First-principles data

When CuNa₂SbS₄ [Amm2] (biaxially strained by -3% in the (001) plane) is calculated with MACE-MPA-0 (machine-learned potential) (remark: doubtful: it relaxed to a cell whose proportions differ from the given one's by over 8%), the volume is 25.6 A^3/atom.
When L12 ZrRh3 [Pm-3m] is calculated with rev-vdW-DF2, the volume is 15.2 A^3/atom. Experimentally, it has a volume of 15.14 Å³/atom (diffraction).
When IrSc₆O₁₂ [R3̄] is calculated with r²SCAN, the volume is 11.3 A^3/atom.
When PdCu₃Tl₂F₁₂ [C2] is calculated with r²SCAN, the volume is 15.6 A^3/atom.
We ran r²SCAN on AlGaP₂ [I4̄2d] and found that its volume is 20.4 A^3/atom.
We ran r²SCAN+U on Cr₂Si₅O₁₂ [F222] and found that its volume is 13.7 A^3/atom.
When Ta₂AmRa₃O₉ [P3̄m1] is calculated with r²SCAN, the volume is 15.8 A^3/atom.
We ran rigid-ion Morse (force field) on GeSi₃O₈ [C2/m] and found that its volume is 8.6 A^3/atom.
When Pd2Ni4ZnCd5 [I4/mmm] (at 3 GPa) is calculated with HSE12s, the volume is 14.7 A^3/atom.
When Au₂BaBP [I4mm] is calculated with HISS, the volume is 22.9 A^3/atom.
We ran optB86b-vdW on calcite-type nickel(II) carbonate and found that its volume is 8.9 A^3/atom. Measurements on it find a volume of 8.98 Å³/atom (diffraction).
We ran GGA-PBEsol on Y₂SrS₃ [P3̄m1] (initial structure: P3̄m1, variant 1) and found that its volume is 22.0 A^3/atom.
We ran r²SCAN+rVV10 on PtTe [R3̄m] and found that its volume is 22.9 A^3/atom. In experiments on PtTe (R-3m), the volume is 22.65 Å³/atom (diffraction).
When In₃CuAg₁₂ [P4/mmm] is calculated with SOGGA, the volume is 16.9 A^3/atom.
We ran r²SCAN on AlNi₂Gd₂ [Immm] and found that its volume is 19.0 A^3/atom.
When Co₄Fe₂MnHf [P4/mmm] is calculated with r²SCAN, the volume is 12.6 A^3/atom.